Simulation summary

Task: estimate the hybrid DFT (HSE06) result for a missing Li atom in HfLiRbS3 (Cmcm) (remark: further charges may be stable).
Answer: E(1+/1−) - E_VBM 0.77 eV and E_CBM - E(1+/1−) 1.74 eV

As measured, La3Te4 (I-43d) has a bulk modulus of 50 GPa (experimental value quoted in Table 1).
Task: estimate the rVV10 result for La3Te4 (R-3m).
Answer: B0 30 GPa

As measured, CrB2 (P6/mmm) has a volume of 7.82 Å³/atom (diffraction).
Task: estimate the BEEF-vdW result for AlB2-type CrB2 (P6/mmm) (remark: doubtful).
Answer: volume per atom 7.7 A^3/atom

Q: What does DFT (r2SCAN) give for Au14InGe (Amm2)?
A: The N(EF) is 0.25 per eV per atom.

Task: estimate the r2SCAN+rVV10 result for BiIn4Te2 (C2/m).
Answer: C_abs/V of a small sphere in water (400–700 nm) 15 μm²/μm³ and C_abs/V of a small sphere in water (700–1350 nm) 6.6 μm²/μm³

Q: What does DFT (r2SCAN) give for ZnTe (001) contacted by Ti2Pd3?
A: The interface energy per unit area is 0.66 J/m^2.

Task: estimate the DFT (r2SCAN) result for HfMgBi2O6 (P21/c).
Answer: phonon free energy at 50 K 53 meV/atom, phonon free energy at 100 K 50 meV/atom, phonon free energy at 200 K 37 meV/atom, phonon free energy at 298 K 16 meV/atom, phonon free energy at 600 K -89 meV/atom and phonon free energy at 1000 K -285 meV/atom

Q: What does DFT (r2SCAN) give for the (110) surface of TaOsC (P4/nmm)?
A: The WF is 4.29 eV.

Q: What does r2SCAN with HSE06 band edges give for a missing O atom in SnMg6O8 (Fm-3m) (site 24e at 0.24 0 0) (remark: further charges may be stable; The perfect crystal gains by a distortion that a defect or a carrier set off in another calculation, so it is probably unstable at 0 K, and these numbers are for the undistorted form)?
A: The zero-phonon line for hole capture in charge state 0 is 2.84 eV, the relaxation energy for hole capture in charge state 0 is 1.17 eV, the average vibrational quantum for hole capture by a center of charge 0 is 58 meV, the Huang–Rhys factor (lower bound) for hole capture in the 0 charge state is 20.2, the classical activation barrier to radiationless hole capture at a centre of charge 0 is 0.59 eV and the photoluminescence peak energy for radiative recombination of a valence-band hole with the defect in charge state 0 is 1.67 eV.

Task: estimate the rVV10 result for ZnBeI3Br (P1).
Answer: min. optical phonon freq. at Γ (imag. as negative) 44.02 cm-1

Q: What does DFT (r2SCAN) give for MgTi2Pt3 (P4/mmm)?
A: The absorptive part of the interband relative permittivity at 3 eV is 14 and the absorptive part of the interband relative permittivity at 5 eV is 10.

Task: estimate the DFT (r2SCAN) result for NbLiRb2S4 (P-1).
Answer: r2SCAN band gap without spin-orbit coupling 2.64 eV